Computed values

crystal	symmetry	case	functional	remark	result	observed
Bi4Ta2O11	P-1	at 300 K	r2SCAN	-	cubic anharmonicity of the forces at classical thermal amplitudes as a percentage of the harmonic term 15; percentage contribution of four-phonon processes to the scattering of heat-carrying phonons 16; percentage of lattice thermal conductivity from wave-like tunnelling 51	-
La2Au2Al3	C2/m, #12	-	r2SCAN	-	mean atoms-in-molecules (AIM) charge on La 1.37 e; mean atoms-in-molecules (AIM) charge on Au -2.09 e; mean atoms-in-molecules (AIM) charge on Al 0.48 e	-
Zn6S2SeTe3	Cm, #8	neutral Se antisite on the Te site (site 2 of 3), 36-atom cell, from the pure elements	r2SCAN	-	formation energy E_f -0.61 eV	-
Ti4TaRu	C2/m, #12	-	r2SCAN	-	C46 -5.5 GPa	-
C6H4N2O2S	P21/c, #14	-	r2SCAN+rVV10	-	mean Bader atomic volume of carbon 9.4 Å3; mean Bader atomic volume of hydrogen 5.5 Å3; mean Bader atomic volume of oxygen 14.6 Å3; mean Bader atomic volume of nitrogen 13.9 Å3; mean Bader atomic volume of sulfur 32.3 Å3	-
LiCdPO4	Pna21	-	r2SCAN	-	electron effective mass m_e* along the c direction 0.43 mₑ; electron effective mass along a 0.43 mₑ; m_e* along b 0.58 mₑ	-
CdZnSeS	R3m, #160	-	HSE06	-	theoretical min. direct gap 1.63 eV; D_calc 4.94 g/cc; energy above the convex hull of competing phases 81 meV per atom	Cd0.5Zn0.5S0.5Se0.5 (wurtzite, P63mc): band gap 2.45 eV (film, 300 K, optical transmission)
Nb5Ru6Au	Immm, #71	-	r2SCAN	-	nearest-neighbour Nb–Ru distance 2.64 Å; nearest-neighbour Ru–Au distance 2.86 Å	-
monolayer ZrSSe stacked on monolayer MoTe2	-	-	r2SCAN+rVV10 with HSE06 band edges	unreliable, as it has next to no gap	conduction-band edge of ZrSSe above that of MoTe2 -1.088 eV	-
ZnSnBi2(101) surface	I-42d, #122	-	r2SCAN	-	surface energy per unit area 0.44 J m-2	-
Ca(SCN)2	C2/c	at 300 K	r2SCAN	-	phonon frequency at which cumulative κ_lat reaches 90% of the total 162 1/cm	-
Rb2LiGdBr6	Fm-3m	-	r2SCAN+rVV10	-	V_zz(Rb) 0.00 ×10²¹ V/m²; V_zz(Li) 0.00 ×10²¹ V/m²; V_zz(Gd) 0.00 ×10²¹ V/m²; V_zz(Br) 7.73 ×10²¹ V/m²; EFG asymmetry (Br) 0.00; Br quadrupolar coupling magnitude 57.7 MHz	-
Sr3NF3	Pm-3m, #221	-	PET-OMAD-S (machine-learned potential)	-	mean atomic volume 19.0 A^3/atom	-
Ra2CdSeO6	Fm-3m, #225	-	PET-MAD-S 1.6 (machine-learned potential)	-	mean atomic volume 14.3 A^3/atom	-
SrAgIn3	I4mm, #107	-	r2SCAN	-	plasma energy ħω_p 5.66 eV; Fermi-surface rms average of v_F 9.28 ×10⁵ m/s; product of resistivity and mean free path 14.6 ×10⁻¹⁶ Ω m²; lowest plasma frequency ω_p 5.15 eV; maximum plasma energy ħω_p 5.89 eV; product of bulk resistivity and mean free path (ρ_0λ) along the optimal axis 13.7 ×10⁻¹⁶ Ω m²	-
trigonal Li2CeN2 (10-11)/CaFe2O4-type SrY2O4 (100) heterojunction, coincidence cell 2	-	-	r2SCAN+rVV10 with HSE06 band edges	-	valence-band edge of Li2CeN2 above that of SrY2O4 1.99 eV; conduction-band edge of Li2CeN2 above that of SrY2O4 -0.636 eV	-
C18H14O2S2	P-1, #2	at 2 GPa	SCC-DFTB+LJ (tight binding)	doubtful	harmonic mean of the directional hole effective masses 3.409 mₑ	-
AgScS2(10-11) surface	P-3m1, #164	outermost layer half a layer of Ag, subsurface S	r2SCAN	-	vertical relaxation of surface silver (negative towards the centre of the slab) -1.14 Å	-
In3Al2PSb4	R3m, #160	-	GAM	-	E_form 0.14 eV/atom	-
Rb2K3NpO6	C2/m, #12	Np-237 Mossbauer data	r2SCAN	-	isomer shift (IS) at the Np site relative to NpAl2 -80 mm/s; nuclear quadrupole coupling constant of neptunium -16.60 mm/s; V_zz(Np) -8.49 ×10²¹ V/m²; EFG asymmetry (Np) 0.62	-
MgCdSe2	Pmc21, #26	electron carriers	r2SCAN + spin-orbit coupling	-	maximum S²σ/τ at 300 K 1.7 ×10¹⁰ W/(m K² s); maximum S²σ/τ at 600 K 4.6 ×10¹⁰ W/(m K² s); maximum S²σ/τ at 900 K 8.3 ×10¹⁰ W/(m K² s)	-
Al2Se2S	Imm2	-	HSE06	-	theoretical band gap 3.17 eV	-
K6Si2OS6	P21/c, #14	-	r2SCAN+rVV10	-	K/G 1.72; longitudinal wave velocity 4.62 km s⁻¹; v_t 2.64 km s⁻¹; v_m 2.94 km s⁻¹; Debye temperature (Θ_D) 296 K; theoretical minimum κ_L 0.63 W m⁻¹ K⁻¹	-
AgCuGa	P-6m2	Zn substituting for Ga, 1 in 12	PBEsol	-	N(E) within ~0.4 eV of E_F 0.267 states/eV per atom	-
Th2Au2Cd	P4/mbm, #127	-	r2SCAN	-	magnetic moment 0.00 μB/atom	-
lithium lanthanum tetraphosphate	C2/c, #15	-	HSE06	-	theoretical min. direct gap 8.13 eV; theoretical E_gap with SO coupling 8.06 eV	-
lanthanum cobalt manganite	P21/c, #14	-	r2SCAN+U shifted to the HSE06 gap	-	theoretical energy difference ΔE (absorption onset minus band gap) 0.60 eV; photon energy at which the direct absorption coefficient reaches 10 μm⁻¹ 3.08 eV; 589 nm absorption coefficient due to k-conserving transitions 0.00 per μm; maximum theoretical PV efficiency for a 0.5-micrometer-thick absorber (direct absorption only) 3.2 %	-
Ba2SrO3	Immm, #71	missing Sr atom	r2SCAN with HSE06 band edges	further charges may be stable	PL FWHM (300 K, electron capture, initial charge -1) 0.43 eV	-
CuIn	P63/mmc, #194	-1.5% uniaxial strain along [1-100]	r2SCAN	-	lowest optical phonon frequency at Γ (imaginary shown as negative) 103.7 1/cm	-
K3MoO3(PO4)	C2/m, #12	-	r2SCAN	-	m_e* (DOS) 8.4 mₑ; N_c at 300 K 6.1e+20 cm⁻³; energy separation between the two lowest conduction bands 0.01 eV; hole effective mass 28 mₑ; density of states effective mass of holes 15 mₑ; effective density of states for holes at T = 300 K 1.5e+21 cm⁻³	-
orthorhombic antiperovskite Sr3SiO	-	O antisite on the Si site	HSE06	further charges may be stable	(1+/0) charge transition level above the VBM 0.33 eV; (1+/0) charge transition level below the CBM 0.37 eV	-
Y3AlN	Cmcm	-	r2SCAN	-	plasma energy ħω_p 2.24 eV; Fermi-surface rms average of v_F 3.45 ×10⁵ m/s; product of resistivity and mean free path 41.9 ×10⁻¹⁶ Ω m²; lowest plasma frequency ω_p 0.75 eV; maximum plasma energy ħω_p 3.71 eV; product of bulk resistivity and mean free path (ρ_0λ) along the optimal axis 16.7 ×10⁻¹⁶ Ω m²	-